We ran PBEsol+DMFT on TiS (I41md) and found that its largest lasting moment of a d shell in the paramagnet is 0.000 μB and its largest instantaneous moment of a d shell is 1.584 μB. When TiGaGe (Cmcm) is calculated with r²SCAN, the field gradient Vzz (Ti) is 0.53 ×10²¹ V/m², the field gradient's asymmetry (Ti) is 0.91, the quadrupole coupling size (Ti) is 3.15 MHz, the highest NQR line (Ti) is 0.614 MHz, the field gradient Vzz (Ga) is 0.95 ×10²¹ V/m² and the field gradient's asymmetry (Ga) is 0.06. We ran r²SCAN on Ag3PtF8 (C222) and found that its resistivity times mean free path along worst axis is 505 ×10⁻¹⁶ Ω m² and its spin polarisation of current is -86 %. We ran SCAN+rVV10 on KClF2(11-20) (R-3m) (8.6 Å thick film) and found that its calculated band gap is 3.84 eV. We ran r²SCAN on Zr6CoGe2 (P-62m) and found that its shear modulus is 53 GPa and its Young's modulus is 140 GPa. We ran G0W0+BSE on Rb2TeO2F4 (I4/m) (uniaxial [100] strain of -2.25%) and found that its binding energy of the lowest direct exciton is 3.227 eV, its energy of the lowest bright exciton is 4.843 eV, its onset of strong absorption (10 per μm) is 4.767 eV, its reflectance at 589 nm is 3.699 % and its refractive index at 589 nm is 1.476. In the lab, Ti2Na2Sb2O (I4/mmm) shows a Debye temperature of 209 K (calorimetric, low-temperature heat capacity fit). We ran PBE0 on Ti2Na2Sb2O (I4/mmm) and found that its Debye temperature is 334 K. When CrSO4F (C2/c) (at a temperature of 300 K) is calculated with r²SCAN+U, the lattice thermal conductivity (a) is 8.6 W/(m K), the lattice thermal conductivity (b) is 2.7 W/(m K) and the lattice thermal conductivity (c) is 7.4 W/(m K). When AlMn2Na5F12 (P-1) is calculated with r²SCAN+U, the formation energy is -3.15 eV/atom. We ran r²SCAN on AlPd3La4 (Pmm2) and found that its formation energy is -0.70 eV/atom. When C12H12N2 (P-1) is calculated with r²SCAN+rVV10, the volume is 9.0 Å³/atom. When GdKO2 (P63/mmc) is calculated with r²SCAN shifted to the HSE06 gap, the onset of direct absorption at 1 per μm is 5.51 eV, the calculated onset above band gap is 0.09 eV, the onset of direct absorption at 10 per μm is 5.72 eV, the direct absorption at 589 nm is 0.00 per μm and the efficiency of an ideal solar cell 0.5 μm thick by direct absorption is 0.0 %.